First-principles data

r2SCAN meta-GGA predicts that IrCu [Pm-3m] has a volume of 12.9 Å3/atom.
DFT (PBEsol) gives SrHfP2 [R-3m, #166] a volume of 21.9 Å3/atom.
r²SCAN+rVV10 gives Ba4CuPdO6 [C2/m] a volume of 17.0 Å3/atom.
r2SCAN meta-GGA predicts that LaAg5Se4 [C2/m, #12] (biaxially strained by +1.6% in the (100) plane) has a volume of 24.9 Å3/atom.
r2SCAN meta-GGA predicts that Pb2CaB2Se6 [C2/m, #12] has a volume of 27.1 Å3/atom.
WC gives B20 CoSi [P213] a volume of 10.7 Å3/atom.
DFT (PBEsol) predicts that Cu2InGaSe2Te2 [C2, #5] (biaxially strained by +1.5% in the (001) plane) has a volume of 25.9 Å3/atom.
r2SCAN meta-GGA predicts that scandium disilicide [Fm-3m, #225] has a volume of 20.1 Å3/atom. When ScSi2 (P6/mmm) is measured, the volume is 15.02 Å³/atom (diffraction).